compound, source, cell volume [Å³]
"LaCuO2 (R-3m, hexagonal axes, Z = 3, diffraction)", experimental, 217.2
"K2PdF6 (P-3m1, Z = 1, diffraction)", experimental, 132.1